Computed values

Q: What does r2SCAN+rVV10 give for CaV2O6 [C2/m]?
A: The lattice thermal conductivity along a at 300 K by the Boltzmann equation in r2SCAN is 1.82 W/(m K), the lattice thermal conductivity along b at 300 K by the Boltzmann equation in r2SCAN is 5.95 W/(m K), the lattice thermal conductivity along c at 300 K by the Boltzmann equation in r2SCAN is 3.06 W/(m K), the free path beyond which half of the heat is carried at 300 K by the Boltzmann equation in r2SCAN is 3.7 nm, the mean lattice thermal conductivity with one isotope of each element at 300 K by the Boltzmann equation in r2SCAN is 3.60 W/(m K) and the share of the heat-carrying phonons' scattering that is by four-phonon collisions at 300 K by the Boltzmann equation in r2SCAN is 21.3 %.

Task: estimate the r2SCAN meta-GGA result for Lu2WO6 [P42/mnm, no. 136].
Answer: lattice thermal conductivity along a at 300 K by the Boltzmann equation in r2SCAN 10.72 W/(m K), lattice thermal conductivity along b at 300 K by the Boltzmann equation in r2SCAN 10.72 W/(m K), lattice thermal conductivity along c at 300 K by the Boltzmann equation in r2SCAN 11.82 W/(m K), free path beyond which half of the heat is carried at 300 K by the Boltzmann equation in r2SCAN 40.8 nm, mean lattice thermal conductivity with one isotope of each element at 300 K by the Boltzmann equation in r2SCAN 11.13 W/(m K) and share of the heat-carrying phonons' scattering that is by four-phonon collisions at 300 K by the Boltzmann equation in r2SCAN 8.0 %

Q: What does r2SCAN meta-GGA give for Ca2PF [Pmmn]?
A: The lattice thermal conductivity along a at 300 K by the Boltzmann equation in r2SCAN is 6.62 W/(m K), the lattice thermal conductivity along b at 300 K by the Boltzmann equation in r2SCAN is 8.08 W/(m K), the lattice thermal conductivity along c at 300 K by the Boltzmann equation in r2SCAN is 5.34 W/(m K), the free path beyond which half of the heat is carried at 300 K by the Boltzmann equation in r2SCAN is 16.3 nm, the mean lattice thermal conductivity with one isotope of each element at 300 K by the Boltzmann equation in r2SCAN is 6.76 W/(m K) and the share of the heat-carrying phonons' scattering that is by four-phonon collisions at 300 K by the Boltzmann equation in r2SCAN is 11.5 %.

Task: estimate the r2SCAN+rVV10 result for In2S3 [R-3c].
Answer: lattice thermal conductivity along a at 300 K by the Boltzmann equation in r2SCAN 3.81 W/(m K), lattice thermal conductivity along b at 300 K by the Boltzmann equation in r2SCAN 3.81 W/(m K), lattice thermal conductivity along c at 300 K by the Boltzmann equation in r2SCAN 4.79 W/(m K), free path beyond which half of the heat is carried at 300 K by the Boltzmann equation in r2SCAN 64.1 nm, mean lattice thermal conductivity with one isotope of each element at 300 K by the Boltzmann equation in r2SCAN 4.14 W/(m K) and share of the heat-carrying phonons' scattering that is by four-phonon collisions at 300 K by the Boltzmann equation in r2SCAN 8.2 %

Task: estimate the r2SCAN meta-GGA result for Cu2InGaSe4 [I-42m].
Answer: lattice thermal conductivity along a at 300 K by the Boltzmann equation in r2SCAN 7.16 W/(m K), lattice thermal conductivity along b at 300 K by the Boltzmann equation in r2SCAN 7.16 W/(m K), lattice thermal conductivity along c at 300 K by the Boltzmann equation in r2SCAN 6.33 W/(m K), free path beyond which half of the heat is carried at 300 K by the Boltzmann equation in r2SCAN 208.8 nm, mean lattice thermal conductivity with one isotope of each element at 300 K by the Boltzmann equation in r2SCAN 6.93 W/(m K) and share of the heat-carrying phonons' scattering that is by four-phonon collisions at 300 K by the Boltzmann equation in r2SCAN 14.9 %

Task: estimate the r2SCAN meta-GGA result for Mg6Se5S [C2/m, no. 12].
Answer: lattice thermal conductivity along a at 300 K by the Boltzmann equation in r2SCAN 5.43 W/(m K), lattice thermal conductivity along b at 300 K by the Boltzmann equation in r2SCAN 4.98 W/(m K), lattice thermal conductivity along c at 300 K by the Boltzmann equation in r2SCAN 5.31 W/(m K), free path beyond which half of the heat is carried at 300 K by the Boltzmann equation in r2SCAN 48.1 nm, mean lattice thermal conductivity with one isotope of each element at 300 K by the Boltzmann equation in r2SCAN 5.20 W/(m K) and share of the heat-carrying phonons' scattering that is by four-phonon collisions at 300 K by the Boltzmann equation in r2SCAN 10.0 %

Q: What does r2SCAN meta-GGA give for MgHgZn2Se4 [I-42m, no. 121]?
A: The lattice thermal conductivity along a at 300 K by the Boltzmann equation in r2SCAN is 2.85 W/(m K), the lattice thermal conductivity along b at 300 K by the Boltzmann equation in r2SCAN is 2.85 W/(m K), the lattice thermal conductivity along c at 300 K by the Boltzmann equation in r2SCAN is 2.36 W/(m K), the free path beyond which half of the heat is carried at 300 K by the Boltzmann equation in r2SCAN is 38.5 nm, the mean lattice thermal conductivity with one isotope of each element at 300 K by the Boltzmann equation in r2SCAN is 2.74 W/(m K) and the share of the heat-carrying phonons' scattering that is by four-phonon collisions at 300 K by the Boltzmann equation in r2SCAN is 21.6 %.

Q: What does r2SCAN meta-GGA give for defect chalcopyrite MnGa2S4 (remark: without scattering by spins)?
A: The lattice thermal conductivity along a at 300 K by the Boltzmann equation in r2SCAN is 10.07 W/(m K), the lattice thermal conductivity along b at 300 K by the Boltzmann equation in r2SCAN is 10.07 W/(m K), the lattice thermal conductivity along c at 300 K by the Boltzmann equation in r2SCAN is 14.62 W/(m K), the mean lattice thermal conductivity with one isotope of each element at 300 K by the Boltzmann equation in r2SCAN is 11.72 W/(m K) and the lattice thermal conductivity in its best direction at 300 K by the Boltzmann equation in r2SCAN is 14.62 W/(m K).

Task: estimate the r2SCAN meta-GGA result for Cu2Ta4O11 [C2/c, no. 15].
Answer: lattice thermal conductivity along a at 300 K by the Boltzmann equation in r2SCAN 1.22 W/(m K), lattice thermal conductivity along b at 300 K by the Boltzmann equation in r2SCAN 1.24 W/(m K), lattice thermal conductivity along c at 300 K by the Boltzmann equation in r2SCAN 1.99 W/(m K), free path beyond which half of the heat is carried at 300 K by the Boltzmann equation in r2SCAN 2.2 nm, mean lattice thermal conductivity with one isotope of each element at 300 K by the Boltzmann equation in r2SCAN 1.52 W/(m K) and share of the heat-carrying phonons' scattering that is by four-phonon collisions at 300 K by the Boltzmann equation in r2SCAN 22.5 %

Q: What does r2SCAN meta-GGA give for CaCoIO6 [P312, no. 149]?
A: The lattice thermal conductivity along a at 300 K by the Boltzmann equation in r2SCAN is 18.34 W/(m K), the lattice thermal conductivity along b at 300 K by the Boltzmann equation in r2SCAN is 18.34 W/(m K), the lattice thermal conductivity along c at 300 K by the Boltzmann equation in r2SCAN is 6.26 W/(m K), the free path beyond which half of the heat is carried at 300 K by the Boltzmann equation in r2SCAN is 39.6 nm, the mean lattice thermal conductivity with one isotope of each element at 300 K by the Boltzmann equation in r2SCAN is 14.40 W/(m K) and the share of the heat-carrying phonons' scattering that is by four-phonon collisions at 300 K by the Boltzmann equation in r2SCAN is 3.4 %.

Q: What does r2SCAN+rVV10 give for Cd4BeTe5 [I-4, no. 82]?
A: The lattice thermal conductivity along a at 300 K by the Boltzmann equation in r2SCAN is 3.80 W/(m K), the lattice thermal conductivity along b at 300 K by the Boltzmann equation in r2SCAN is 3.80 W/(m K), the lattice thermal conductivity along c at 300 K by the Boltzmann equation in r2SCAN is 3.26 W/(m K), the free path beyond which half of the heat is carried at 300 K by the Boltzmann equation in r2SCAN is 175.3 nm, the mean lattice thermal conductivity with one isotope of each element at 300 K by the Boltzmann equation in r2SCAN is 3.65 W/(m K) and the share of the heat-carrying phonons' scattering that is by four-phonon collisions at 300 K by the Boltzmann equation in r2SCAN is 17.9 %.

Q: What does r2SCAN meta-GGA give for HfSi2O6 [C2/c, no. 15]?
A: The lattice thermal conductivity along a at 300 K by the Boltzmann equation in r2SCAN is 9.60 W/(m K), the lattice thermal conductivity along b at 300 K by the Boltzmann equation in r2SCAN is 9.76 W/(m K), the lattice thermal conductivity along c at 300 K by the Boltzmann equation in r2SCAN is 13.61 W/(m K), the free path beyond which half of the heat is carried at 300 K by the Boltzmann equation in r2SCAN is 50.4 nm, the mean lattice thermal conductivity with one isotope of each element at 300 K by the Boltzmann equation in r2SCAN is 10.79 W/(m K) and the share of the heat-carrying phonons' scattering that is by four-phonon collisions at 300 K by the Boltzmann equation in r2SCAN is 11.0 %.

Q: What does r2SCAN+rVV10 give for AgMg2AlSe4 [I-42m, no. 121]?
A: The lattice thermal conductivity along a at 300 K by the Boltzmann equation in r2SCAN is 2.55 W/(m K), the lattice thermal conductivity along b at 300 K by the Boltzmann equation in r2SCAN is 2.55 W/(m K), the lattice thermal conductivity along c at 300 K by the Boltzmann equation in r2SCAN is 2.50 W/(m K), the free path beyond which half of the heat is carried at 300 K by the Boltzmann equation in r2SCAN is 55.4 nm, the mean lattice thermal conductivity with one isotope of each element at 300 K by the Boltzmann equation in r2SCAN is 2.56 W/(m K) and the share of the heat-carrying phonons' scattering that is by four-phonon collisions at 300 K by the Boltzmann equation in r2SCAN is 26.4 %.

Task: estimate the r2SCAN meta-GGA result for CaFe2O4-type SrY2O4.
Answer: lattice thermal conductivity along a at 300 K by the Boltzmann equation in r2SCAN 3.11 W/(m K), lattice thermal conductivity along b at 300 K by the Boltzmann equation in r2SCAN 7.19 W/(m K), lattice thermal conductivity along c at 300 K by the Boltzmann equation in r2SCAN 2.93 W/(m K), free path beyond which half of the heat is carried at 300 K by the Boltzmann equation in r2SCAN 19.0 nm, mean lattice thermal conductivity with one isotope of each element at 300 K by the Boltzmann equation in r2SCAN 4.42 W/(m K) and share of the heat-carrying phonons' scattering that is by four-phonon collisions at 300 K by the Boltzmann equation in r2SCAN 11.0 %
In experiments on SrY2O4 (Pnma), the thermal conductivity is 7.6 W/(m K) (polycrystal, 99% dense, 300 K, laser flash with DSC heat capacity) and the thermal conductivity is 7.6 W/(m K) (polycrystal, 300 K, 98.8% dense, laser flash).

Q: What does r2SCAN+rVV10 give for Cu2Ga2Te3Se [C2, no. 5]?
A: The lattice thermal conductivity along a at 300 K by the Boltzmann equation in r2SCAN is 10.30 W/(m K), the lattice thermal conductivity along b at 300 K by the Boltzmann equation in r2SCAN is 9.77 W/(m K), the lattice thermal conductivity along c at 300 K by the Boltzmann equation in r2SCAN is 9.82 W/(m K), the free path beyond which half of the heat is carried at 300 K by the Boltzmann equation in r2SCAN is 154.5 nm, the mean lattice thermal conductivity with one isotope of each element at 300 K by the Boltzmann equation in r2SCAN is 10.17 W/(m K) and the share of the heat-carrying phonons' scattering that is by four-phonon collisions at 300 K by the Boltzmann equation in r2SCAN is 13.7 %.